Calculated properties

Experiment gives bulk Ca1 O3 Ti1 (orthorhombic perovskite, Pnma) a band gap of 3.5 eV. We ran PBEsol on the (10-11) face of Ca1 O3 Ti1 [R-3, No. 148] (d_slab = 8.7 Å) and found that its calculated band gap is 3.5 eV.
When BAM (MgAlB14) is calculated with HSE06, the calculated band gap is 0.0 eV.
We ran r2SCAN on Cu1 Hf1 Na1 Se2 Te1 [Cmcm, No. 63] and found that its calculated band gap is 0.1 eV.
When AlPbTe3 [P-31m] is calculated with LDA, the calculated band gap is 0.0 eV.
When LaCeMo2O8 [I-4] is calculated with HSE06, the calculated band gap is 1.6 eV.
We ran r2SCAN on Ag16Hg7TiSi8O32 [P1] and found that its calculated band gap is 0.8 eV.
When Cs2 H1 Nb1 O4 [Cmc21, No. 36] is calculated with r2SCAN, the calculated band gap is 4.5 eV.
When Be1 Te2 Zn1 [Pmc21, No. 26] is calculated with HSEsol, the calculated band gap is 2.3 eV.
When Cu2 F9 Hg1 Tl3 [P-3m1, No. 164] is calculated with HSE06, the calculated band gap is 2.9 eV.
We ran r2SCAN0 on Ga1 In1 O8 V2 [C2/m, No. 12] and found that its calculated band gap is 5.8 eV.
We ran HSE06 on MoSi [P4/nmm] (on the lattice of MoAl) and found that its calculated band gap is 0.0 eV.
Experimentally, NaBr (Fm-3m) has a band gap of 7.1 eV. We ran PBE0 on B1 NaBr (at the r2SCAN+rVV10 geometry) and found that its calculated band gap is 6.2 eV.